Calculated properties

crystal; symmetry; system; functional; remark; result; experiment
GeSbSe2Br; R3m; -; r2SCAN+rVV10; -; formation energy -0.3 eV/atom; -
γ-bromoform (CHBr3); -; -; r2SCAN+rVV10; -; formation energy 0.0 eV/atom; -
KMn4AsSe3; Amm2; -; r²SCAN; -; "ρ_calc 3.84 g/cm³; cohesive energy per atom 3.59 eV/atom"; -
cubic CsSnCl3; Pm-3m; -; r2SCAN+rVV10; -; "largest principal effective mass of holes 0.09 m_0; splitting between the top two valence bands at the VBM 3.00 eV; minimum interband spacing to the next-higher band over near-edge electron states 0.00 eV; smallest separation ΔE_min to the next band for near-edge hole states 3.00 eV; m*_max (electrons and holes, all directions) 0.33 m_0"; -
CaZnSi; F-43m; -; HSE06; -; "electronic contribution to the dielectric constant 13.13; min ω_opt(Γ) 157 cm^-1; ω_max(Γ) with LO–TO splitting 335 cm^-1"; -
VWRe2B4; Pmm2; -; r²SCAN; -; bulk modulus B 343 GPa; -
Ta2VMoC2; P3m1; -; MACE-MPA-0 (machine-learned potential); -; min. optical phonon freq. at Γ (imag. as negative) 68.60 cm^-1; -
SiTiN2; P4/nmm; -; PET-MAD-S 1.6 (machine-learned potential); without LO-TO splitting; highest-frequency Γ mode without LO–TO splitting 795 cm^-1; -
B1 SrTe; -; -; HSE06; -; calculated band gap Eg 2.4 eV; smallest direct gap 3.6 eV (optical spectroscopy)
Zr3CuAl5; P-3m1; -; r²SCAN; -; formation energy -0.6 eV/atom; -
Ag8O7; I-4m2; -; r²SCAN; -; "largest site-resolved magnetic moment 0.57 μ_B; volume magnetization μ0M 0.06 T; magnitude of the spin polarisation of the Fermi-level density of states 24 %; E(lowest non-FM order) − E(FM) 12 meV per magnetic atom"; -
NH4IO3; R3; -; r2SCAN+D4; -; "ρ_calc 3.46 g/cm³; energy relative to the most stable decomposition products 236 meV/atom"; NH4IO3 (Pna21): density 3.42 g/cm³ (298 K)
LiMgGa; Pnma; -; PBEsol; -; "ρ_calc 3.23 g/cm³; total DOS at the Fermi energy 0.24 per eV per atom"; -
CsMnCl4; R-3; -; PBE+U; -; magnetic moment 0.7 μB/atom; -
Al3S2; R32; -; PBEsol; -; min. optical phonon freq. at Γ (imag. as negative) 96.52 cm^-1; -
RbMgAlF6; Imma; -; r2SCAN, of the electrons alone, at long wavelengths; -; "optical index n 1.385; birefringence Δn 0.006"; -
Lu(OH)2Cl; P2_1/m; -; r2SCAN+rVV10; -; volume per atom 11 Å³/atom; volume 11.46 Å³/atom (140 K, diffraction)
NiCu2Pt; F-43m; -; PBEsol; -; volume per atom 12 Å³/atom; -
HfTiCCl2; P3m1; -; r2SCAN+rVV10, from the optical spectrum; -; free-carrier plasma energy 2.27 eV; -
zinc-blende ZnS; F-43m; under uniaxial strain of +1.5% in the [111] direction; PBEsol on HSE06 bands+SOC; -; "directionally averaged electron mobility at room temperature 447.3 cm² V⁻¹ s⁻¹; electron mobility μe in the loading direction at room temperature 466.1 cm² V⁻¹ s⁻¹; electron mobility μe at room temperature averaged over directions normal to the stress axis 438.0 cm² V⁻¹ s⁻¹; hole mobility at room temperature averaged over x, y and z 51.10 cm² V⁻¹ s⁻¹; hole mobility parallel to the applied stress at room temperature 28.30 cm² V⁻¹ s⁻¹; average μh normal to the stress axis at room temperature 62.51 cm² V⁻¹ s⁻¹"; "unstrained ZnS (cubic, F-43m): hole mobility 0.001 m²/(V s) (298 K); unstrained ZnS (sphalerite, F-43m): electron mobility 180 cm²/(V s) (298 K)"
RbSiF5; I4/mmm; -; HSE06; -; calculated minimum direct energy gap 9.13 eV; -
Cr3Si-type Nb3Sb; -; -; PBEsol; -; formation energy -0.3 eV/atom; -
La5YO9; Cm; (010) in-plane biaxial strain of -2.4%; PBEsol; -; "a 19.58 Å; b 3.967 Å; cell length c 5.849 Å; ρ_calc 6.777 g/cm³; average nearest-neighbor distance ⟨dNN⟩ 2.334 Å; shortest bond length from O to its first coordination sphere 2.206 Å"; -
K3Si3B2O10Cl; C2; gap: G0W0; the Bethe-Salpeter equation (on r2SCAN's bands); -; "Bethe-Salpeter binding energy Eb of the first singlet exciton 1.131 eV; energy offset ΔE of the lowest optically bright exciton from the lowest singlet state 0.000 meV; offset above S1 of the lowest singlet exciton that is not optically dark 0.000 meV; total oscillator strength of the lowest bright exciton 0.79 per nm³; oscillator strength f of the lowest-energy bright exciton, maximized over light polarization 2.4 per nm³; energy of the lowest singlet exciton relative to the lowest triplet 252.0 meV"; -
1T-HfS2; P-3m1; nanosheet, 1 layer thick; rev-vdW-DF2; -; cleaving energy 0.3 J m-2; -
TlIn3Br4; Pmmn; -; optB86b-vdW; -; "ρ_calc 5.60 g/cm³; energy relative to the most stable decomposition products 5 meV/atom"; -
SrLa2Ga2O7; I4/mmm; -; r²SCAN; -; magnetic moment 0.0 μB/atom; -
ThTeS; Pnma; -; r2SCAN+rVV10; -; magnetic moment 0.0 μB/atom; -
LuTi2O5Cl; Cm; -; r²SCAN; -; "ρ_calc 5.41 g/cm³; energy relative to the most stable decomposition products 23 meV/atom"; -
LiZnP; P4/nmm; -; HSE06; -; calculated band gap Eg 1.8 eV; LiZnP (half-Heusler, F-43m): band gap 2.04 eV
Al2SiO4F2; Cm; -; r²SCAN; -; magnetic moment 0.0 μB/atom; -
AgIn3; P-3m1; -; AM05; -; "mean density of states in a window of roughly ±0.2 eV centred on EF 0.440 states/eV per atom; ⟨vF⟩ 10.54 10⁵ m/s"; -